First-principles data

formula  symmetry  case  method  mean atomic volume [Å^3/atom]  measured
PdIn3Sn4  I4/mmm, No. 139  -  r2SCAN+rVV10  24.1  -
LiMgMn2GeAs  Pmm2, No. 25  -  r²SCAN  18.9  -
Ag8SF6  R-3, No. 148  -  r²SCAN  15.9  -
TiNiCuSi2  I-4m2, No. 119  -  HSE06  13.0  -
Cs2SeCl4Br2  I4/mmm, No. 139  -3% biaxial strain in the (001) plane  GGA-PBEsol  30.3  -
CaTiPt2Sn  I-4m2, No. 119  -  r²SCAN  20.7  -
rocksalt InAs  -  at 4 GPa  GFN1-xTB (tight binding)  18.7  InAs (F-43m) at ambient pressure: volume = 27.79 Å³/atom (diffraction)
Ta6W5Ru  Immm, No. 71  -  r²SCAN  16.7  -